Calculated properties

* orthorhombic Er3Cu4Si4 in Immm, orthorhombic: r2SCAN ρ_a(300 K) 13 μΩ-cm, ρ (I ∥ b) at 300 K 22 μΩ-cm, electrical resistivity along the c axis at 300 K 33 μΩ-cm
* Sc4SbS2 in Cmcm: PBEsol+SOC ρ_a(300 K) 54 μΩ-cm, ρ (I ∥ b) at 300 K 92 μΩ-cm, electrical resistivity along the c axis at 300 K 82 μΩ-cm
* orthorhombic Sc2Se in Cmcm, orthorhombic: r2SCAN ρ_a(300 K) 64 μΩ-cm, ρ (I ∥ b) at 300 K 36 μΩ-cm, electrical resistivity along the c axis at 300 K 150 μΩ-cm
* hexagonal Sc2Ni3Si in P63/mmc, hexagonal: r2SCAN ρ_a(300 K) 40 μΩ-cm, electrical resistivity along the c axis at 300 K 14 μΩ-cm
* orthorhombic Ta3MnRu4 in Pmmm, orthorhombic: PBEsol ρ_a(300 K) 37 μΩ-cm, ρ (I ∥ b) at 300 K 43 μΩ-cm, electrical resistivity along the c axis at 300 K 200 μΩ-cm
* Sc3PtAl3Ge2 in P-62m: PBEsol+SOC ρ_a(300 K) 47 μΩ-cm, electrical resistivity along the c axis at 300 K 72 μΩ-cm
* trigonal iridium ditelluride in P-3m1, trigonal: r2SCAN ρ_a(300 K) 38 μΩ-cm, electrical resistivity along the c axis at 300 K 78 μΩ-cm [experiment: IrTe2 (C2/m): resistivity 120 μΩ cm (polycrystal, 300 K, PPMS resistivity)]
* HfPdGa in P-62c: PBEsol+SOC ρ_a(300 K) 590 μΩ-cm, electrical resistivity along the c axis at 300 K 94 μΩ-cm
* orthorhombic NiCu3 in Pmmm, orthorhombic: r2SCAN ρ_a(300 K) 3.1 μΩ-cm, ρ (I ∥ b) at 300 K 2.5 μΩ-cm, electrical resistivity along the c axis at 300 K 3.2 μΩ-cm [experiment: Cu0.75Ni0.25 (alloy, Fm-3m): resistivity 30.6 μΩ cm (polycrystal, 293 K, annealed, nominal composition)]